Computed values

Compound; Symmetry; System; Functional; Result; experimental value
trigonal NbTiSi; P31m; -; DFT-r2SCAN; "lattice parameter a 6.800 Å; unit-cell edge length c 3.561 Å"; -
monoclinic PtSn₂S₄Se₂; C2/m; -; r2SCAN+D3(BJ); "lattice parameter a 13.06 Å; unit cell dimension b 3.684 Å; unit-cell edge length c 8.848 Å; D_calc 5.813 g/cm^3; mean nearest-neighbor separation 2.483 Å; lattice angle β of the conventional cell 105.4 degrees"; -
orthorhombic VAgCs₂S₄; Fddd; -; BLYP; "lattice parameter a 6.033 Å; unit cell dimension b 14.815 Å; unit-cell edge length c 25.674 Å"; a = 5.846, b = 13.943, c = 24.241 Å (diffraction, on the paper's own axes)
ZrSnS3; Pnma; -; r2SCAN+D4; "lattice parameter a 9.360 Å; unit cell dimension b 3.733 Å; unit-cell edge length c 13.905 Å"; a = 9.188, b = 3.717, c = 13.839 Å (diffraction, on the paper's own axes)
cadmium ferrite (Fe₂CdO₄); -; -; DFT-r2SCAN; lattice parameter a 8.713 Å; a = 8.69 Å (cF56)
orthorhombic CoC₄N₂H₄Cl₂; Cmmm; -; rVV10; "lattice parameter a 6.687 Å; unit cell dimension b 12.06 Å; unit-cell edge length c 3.561 Å; D_calc 2.429 g/cm^3; mean nearest-neighbor separation 1.398 Å"; a = 7.104, b = 12.001, c = 3.538 Å (180 K, diffraction, on the paper's own axes)
orthorhombic PdPt₆Fe₅; Cmmm; ferromagnetically ordered; DFT-PBEsol; "lattice parameter a 3.812 Å; unit cell dimension b 11.45 Å; unit-cell edge length c 7.515 Å; D_calc 15.75 g/cm^3; mean nearest-neighbor separation 2.635 Å"; -
sapphire (Al₂O₃); -; Fe-on-Al substitution, 1/16 substitution; DFT-HSE06; "lattice parameter a 4.775 Å; unit-cell edge length c 13.03 Å; average bond length at the dopant site (6 nearest neighbors) 1.998 Å; volume change per atom 1.255 %"; -